DFT results

At the MACE-MPA-0 (machine-learned potential) level, NaSi₃Ge₃ (space group Cmc2₁) (remark: doubtful: it relaxed to a cell whose proportions differ from the given one's by over 8%) shows a volume of 20.7 Å³/atom.
According to hybrid DFT (HSE06), LiMnO2 (space group P2/c) has a volume of 9.2 Å³/atom. As measured, LiMnO2 (Pmmn) has a volume of 9.23 Å³/atom (diffraction).
According to DFT (r2SCAN), Ni₂Ge (nickel germanide) (space group P-62m) has a volume of 11.7 Å³/atom.
According to r²SCAN+rVV10, CsTlUTe₃ (cesium thallium uranium telluride) (space group P2₁/m) has a volume of 40.0 Å³/atom.